Simulation summary

[r2SCAN+rVV10 with HSE06 band edges] Fm-3m KCl(110) on Imma Zn2SnO4(100) [spinel (110)], fit 2: valence offset (film less substrate) = -1.26 eV, conduction offset (film less substrate) = 2.52 eV
[r2SCAN] NbMnAu₂ in P4/mmm: resistivity times mean free path along worst axis = 30.2 ×10⁻¹⁶ Ω m²
[r2SCAN] 15R-ZnS in R3m, (01-12) surface, ending in half a plane of S over Zn, S, Zn and S, from the bulk band edges: surface ionization energy = 6.52 eV; vs experimental value: ZnS (phase not stated): surface ionisation energy = 7.5 eV
[r2SCAN] Ag₂PuO₄ in P2/m: sizes of spin moments (with spin-orbit coupling, Pu) = 1.53 μB, net spin moment (with spin-orbit coupling) = 1.86 μB per formula unit
[PBEsol] FePd₃ in I4/mmm: bulk modulus = 199 GPa; vs experimental value: FePd3 (atomically ordered cubic (Cu3Au type), Pm-3m): bulk modulus = 188 GPa (single crystal, high-pressure single-crystal neutron diffraction)
[r2SCAN+rVV10] VS₃ in P2₁/m: volume = 17.8 Å³/atom
[r2SCAN+rVV10] (331)-oriented As₂S₅ surface in Fdd2 (remark: perhaps lowered by a distortion): surface energy = 0.33 J/m2
[r2SCAN] Y₄Ni₁₁In₂₀ in C2/m: absorption of a small sphere in water (400 to 700 nm) = 13 μm²/μm³, absorption of a small sphere in water (700 to 1350 nm) = 5.5 μm²/μm³
[r2SCAN] RhSbSe in P213: electronic permittivity = 19.7, ionic permittivity = 5.28, refractive index = 4.44, birefringence = 0.000, reflectance below the gap = 0.399, electronic polarisability = 12.4 Å³ per formula unit
[r2SCAN] Ni8SiAs2 in C2/m: elastic constant (C11) = 277 GPa, elastic constant (C12) = 139 GPa, elastic constant (C13) = 135 GPa, elastic constant (C22) = 303 GPa, elastic constant (C23) = 167 GPa, elastic constant (C33) = 268 GPa
[r2SCAN+rVV10] ZrTaB₄ in P6/mmm, 1 + 1 superlattice: volume = 9.6 Å³/atom
[r2SCAN] Ca₅Mg₄In₄ in I4/m: hydrostatic bulk modulus = 35.7 GPa
[r2SCAN] Gd₂RuPt in P4/mmm: calculated band gap with spin-orbit coupling = 0.00 eV
[r2SCAN] CaRh₂P₂ in I4/mmm: states at the Fermi level per eV per atom of its element (Ca 3d) = 0.26, states at the Fermi level per eV per atom of its element (Rh 4d) = 1.00, states at the Fermi level per eV per atom of its element (P 3p) = 0.35
[r2SCAN] La₃InO₆ in Cmc2₁: spontaneous polarisation = 27.0 μC/cm², switching barrier upper bound = 119 meV/atom, polar well depth upper bound = 119 meV/atom, ideal switching field upper bound = 112 MV/cm, non-polar reference's energy above the crystal = 119 meV/atom
[r2SCAN] ordered Rb₀.₅K₀.₅PtO₂ in Amm2: quadrupole coupling size (K) = 1.59 MHz, highest NQR line (K) = 0.800 MHz
[WC] RuGe₂ in C2/m, at 10 GPa: density of states within about 0.2 eV of the Fermi level = 0.206 states/eV per atom
[r2SCAN] VPO₅ in C2/m: volume = 14.3 Å³/atom; vs experimental value: VPO5 (Pnma): volume = 11.87 Å³/atom (diffraction)
[r2SCAN+rVV10] ordered Rb₀.₄Li₀.₆I in C2/m: electron density of states mass = 0.32 m_e, effective density of conduction states at 300 K = 4.5e+18 per cm³, distance to the next conduction band = 0.88 eV, hole mass = 1.4 m_e, hole density of states mass = 1.8 m_e, effective density of valence states at 300 K = 6e+19 per cm³
[MACE-MPA-0 (machine-learned potential)] YRh₂GaPb in P4/nmm: energy of formation = -0.53 eV/atom
[PBEsol+D3(BJ)] Cd₃SbBr₃ in Pm: hole mass (harmonic mean over directions) = 0.183 m_e
[r2SCAN] Sc₄RhAu₃ in Pmmm: field gradient Vzz (Rh) = 2.46 ×10²¹ V/m², field gradient's asymmetry (Rh) = 0.61
[PET-OMAD-S+D3(BJ) (machine-learned potential)] ordered Hf₀.₈Ti₀.₂S₀.₂Se₁.₈ in Cm: bulk modulus = 45 GPa
[N12] Ti₂NbP in Cmcm: volume = 14.9 Å³/atom
[r2SCAN+rVV10] NaAgPuBr6 in P-31c: net moment = 0.44 μB/atom
[r2SCAN] SrAu₁₂ in I4/mmm: nearest neighbours (Au–Au) = 2.77 Å, nearest neighbours (Sr–Au) = 3.29 Å
[PET-MAD-S 1.6 (machine-learned potential)] NbRuP in F-43m: lowest optical phonon at the zone centre (negative if imaginary) = 245.5 cm⁻¹, mean lattice thermal conductivity at 300 K = 24.33 W/(m K), mean lattice thermal conductivity at 300 K with a single isotope of each element = 25.39 W/(m K)
[PBEsol] KBa₂BiO₅ in Immm: shear modulus (Hill average) = 25.81 GPa, Young's modulus (Hill average) = 69.50 GPa, Poisson's ratio (Hill average) = 0.346, longitudinal speed of sound in a polycrystal = 4.278 km/s, transverse speed of sound in a polycrystal = 2.075 km/s
[HSE06+SOC] InAlO2 in R-3m: undoped Seebeck coefficient (300 K) = 207 μV/K, undoped Seebeck coefficient (600 K) = 137 μV/K, undoped Seebeck coefficient (900 K) = 96 μV/K
[r2SCAN+SOC] Ca₁₁Al₁₄O₃₂ in C2, mobile electrons: highest power factor over relaxation time (300 K) = 3.0 ×10¹⁰ W/(m K² s), highest power factor over relaxation time (600 K) = 8.4 ×10¹⁰ W/(m K² s), highest power factor over relaxation time (900 K) = 15 ×10¹⁰ W/(m K² s)
[r2SCAN] interface between Ge₀.₈Al₀.₂O₁.₉ and GaN (remark: a learned potential made the glass): insulator density = 3.437 g/cm³, insulator's optical permittivity = 2.549
[r2SCAN] AuGa in Pnma, (100) surface, ending in Ga over 2 Au: surface energy = 0.92 J/m2